Computed values

Task: estimate the HSE06 hybrid DFT result for KAg3S2 (Fd-3m, no. 227).
Answer: calculated minimum direct band gap 2.34 eV

Task: estimate the GGA-PBEsol result for Zn2SSe (P3m1, no. 156) (ε_biax = -1.5% in the (0001) plane, all other strains zero).
Answer: energy relative to the unstrained structure 6.283 meV atom⁻¹ and half-trace of the in-plane stress tensor (compression negative) -2.740 GPa

Task: estimate the r2SCAN meta-GGA result for La6Al2CN (Fm-3m).
Answer: calculated bandgap energy 0.00 eV

Task: estimate the r2SCAN+rVV10 result for CuFe2O2Cl4 (P42/m, no. 84).
Answer: largest local moment 3.60 μB, Js 0.00 T and min(E_non-FM) − EFM -194 meV per magnetic atom

Q: What does r2SCAN meta-GGA give for titanium-site manganese (Mn_Ti) in Heusler TiRu2Al (1 in every 8 substituted)?
A: The net μ_spin per cell is 1.557 μB and the largest on-site spin moment is 3.040 μB.

Task: estimate the r2SCAN meta-GGA result for ThAsNSe2 (P21/m, no. 11).
Answer: net magnetic moment μ 0.00 μ_B/atom

Q: What does r2SCAN meta-GGA give for YZn2Ge2 (I4/mmm, no. 139)?
A: The net magnetic moment μ is 0.00 μ_B/atom.

Task: estimate the r2SCAN meta-GGA result for wurtzite InN (P63mc).
Answer: net magnetic moment μ 0.00 μ_B/atom

Q: What does PET-OMAD-S (machine-learned potential) give for Ta6SnSb (Pm-3, no. 200)?
A: The θD from elastic constants is 286.9 K.

Task: estimate the r2SCAN+U result for MnFeInO4 (R3m, no. 160).
Answer: formation energy per atom -1.86 eV per atom

Q: What does HSE06 hybrid DFT give for Zn2VN3 (Cmc21, no. 36)?
A: The calculated minimum direct band gap is 2.52 eV.
When Zn2VN3 (alloy, P63mc) is measured, the band gap is 2.15 eV (film, optical transmittance edge).

Q: What does DFT-LDA give for ε-TiH2 (I4/mmm) (at 12 GPa)?
A: The density of states within about 0.2 eV of the Fermi energy is 0.283 states/eV per atom, the mean Fermi speed is 2.979 10⁵ m/s, the Hill shear modulus is 39.79 GPa, the VRH Young's modulus is 112.1 GPa, the single-crystal elastic constant C11 is 331.8 GPa and the single-crystal elastic constant C12 is 146.3 GPa.

Q: What does HSE06 hybrid DFT give for NbOBrF2 (Cm, no. 8)?
A: The calculated minimum direct band gap is 3.01 eV.

Q: What does r2SCAN+rVV10 give for Ba5CaC12O12N12 (P-1, no. 2)?
A: The calculated bandgap energy is 4.97 eV.

Q: What does r2SCAN meta-GGA give for fluorite-type LuH2 (Fm-3m) (+2.25% biaxial strain in the (001) plane)?
A: The cell volume per atom is 10.7 A^3/atom.
Measurements on unstrained LuH2 (Fm-3m) find a volume of 10.62 Å³/atom (diffraction).

Q: What does r2SCAN meta-GGA give for CsCu2Se3 (Cmcm, no. 63) (remark: the magnetic order is undecided)?
A: The largest local moment is 0.11 μB, the Js is 0.05 T, the Fermi-level spin polarization magnitude is 3 % and the min(E_non-FM) − EFM is 3 meV per magnetic atom.

Task: estimate the GGA-PBEsol result for Ir2RhAl3 (P-3m1) (remark: doubtful).
Answer: density of states within about 0.4 eV of the Fermi energy 0.298 states/eV per atom

Task: estimate the r2SCAN+rVV10 result for AuCl (Cmme, no. 67).
Answer: cell volume per atom 24.4 A^3/atom

Q: What does HSE06+D3 give for Ga(NH2)F2 (Amm2)?
A: The calculated bandgap energy is 6.44 eV.

Q: What does GGA-PBE give for V4Zn5 (I4/mmm, no. 139)?
A: The crystal density is 6.99 g/cm3, the decomposition energy ΔEd (compound minus competing phases) is -14 meV atom⁻¹, the crystal binding energy relative to isolated atoms is 3.06 eV per atom and the DOS at the Fermi level is 0.79 per eV per atom.

Task: estimate the r2SCAN meta-GGA result for Li2Au2In (P41212, no. 92).
Answer: crystal density 10.55 g/cm3, crystal binding energy relative to isolated atoms 2.92 eV per atom and DOS at the Fermi level 0.30 per eV per atom

Q: What does r2SCAN+rVV10 give for CsNa2BP2 (I4/mmm, no. 139)?
A: The crystal density is 2.59 g/cm3 and the crystal binding energy relative to isolated atoms is 3.27 eV per atom.

Task: estimate the r2SCAN meta-GGA result for RhIrO4 (Pmn21, no. 31).
Answer: formation energy per atom -0.97 eV per atom

Q: What does a learned potential, harmonic, on a structure that the potential relaxed and DFT didn't give for Cs6Cu7Cd8Bi31 (R3, no. 146) (element: Cs)?
A: The wavenumber of the lowest-lying q = 0 optical phonon computed with an ML potential (negative for an unstable mode) is 10 1/cm, the highest zone-centre mode wavenumber from an ML force field neglecting LO/TO splitting is 182 1/cm, the lowest cell-doubling zone-boundary phonon frequency (MLIP, imaginary modes shown as negative) is 8 1/cm, the wavenumber of the largest imaginary mode from a machine-learned force field (written as negative, 0 if absent) is 0 1/cm, the highest phonon wavenumber calculated with a machine-learning force field is 182 1/cm and the average phonon frequency from a machine-learning interatomic potential is 76 1/cm.